NiAs-type SnCu (P6_3/mmc) (under biaxial strain of +1% in the (0001) plane) was studied in DFT (r2SCAN), where its mean atomic volume equals 18.8 Å3/atom. In experiments on unstrained SnCu (P63/mmc), the volume is 19.33 Å³/atom (diffraction).
Co2Zn2Ge (P-3m1) was studied in optB88-vdW, where its mean atomic volume equals 13.7 Å3/atom.
Within GFN1-xTB (tight binding), ordered InP0.5As0.5 (P3m1) (under biaxial strain of +1.2% in the (0001) plane) is found to have a mean atomic volume of 27.7 Å3/atom.
Within DFT (r2SCAN), MgMn3Ru3As4 (P-6m2) is found to have a mean atomic volume of 15.3 Å3/atom.
Within DFT (r2SCAN), ordered AgGaTe0.5S1.5 (C2) is found to have a mean atomic volume of 23.5 Å3/atom.
LaAu2Ga2 (P4/nmm) was studied in DFT (r2SCAN), where its mean atomic volume equals 20.8 Å3/atom.
CV2 (P-3m1) was studied in DFT (r2SCAN), where its mean atomic volume equals 10.8 Å3/atom. Experimentally, CV2 (Pbcn) has a volume of 10.99 Å³/atom (diffraction).
Pb2ZrSnO6 (R3) was studied in DFT (PBEsol), where its mean atomic volume equals 13.9 Å3/atom.
Within B3LYP, RbAuO (I4/mmm) is found to have a mean atomic volume of 25.9 Å3/atom.
Within DFT (r2SCAN), Zr7Al6C11 (R-3m) is found to have a mean atomic volume of 12.3 Å3/atom.
Zr2OS (P6_3/mmc) was studied in MACE-MPA-0 (machine-learned potential), where its mean atomic volume equals 15.7 Å3/atom.
stannite Cu2CdSnS4 (I-42m) (-1% uniaxial strain along [110]) was studied in AM05, where its mean atomic volume equals 20.9 Å3/atom.
Within hybrid DFT (HSE06), NbRhPtCu (I-4m2) is found to have a mean atomic volume of 14.4 Å3/atom.
Within MS-PBEl, IrCu2Al (F-43m) is found to have a mean atomic volume of 12.7 Å3/atom.
Within SevenNet-l3i5 (machine-learned potential), AlBP2 (P3m1) (at 2.5 GPa) is found to have a mean atomic volume of 15.4 Å3/atom.
Within DFT (r2SCAN), MoNi3 (Pmmn) is found to have a mean atomic volume of 11.5 Å3/atom. Experimentally, it has a volume of 11.90 Å³/atom (diffraction).
Sn4Ge4Se7S (P1) was studied in rev-vdW-DF2, where its mean atomic volume equals 25.1 Å3/atom.
Within r2SCAN+D3(BJ), InAlSe3 (R3m) is found to have a mean atomic volume of 25.3 Å3/atom.
Within OFR2, Ta2CuCS2 (P3m1) is found to have a mean atomic volume of 14.5 Å3/atom.
Within r2SCAN+rVV10, Sr3Pt3Zn (Cmcm) is found to have a mean atomic volume of 24.1 Å3/atom.
Within DFT (r2SCAN), ScHfZrRh (P4mm) is found to have a mean atomic volume of 20.1 Å3/atom.
Within PET-OMat-S (machine-learned potential), In2AlSb2As (P3m1) is found to have a mean atomic volume of 32.1 Å3/atom.
Within DFT (PBEsol), NaRhS2 (R-3m) is found to have a mean atomic volume of 17.4 Å3/atom.
Within AM05, Pt3Ni3PdSi2 (I-4m2) (at 6 GPa) is found to have a mean atomic volume of 14.1 Å3/atom.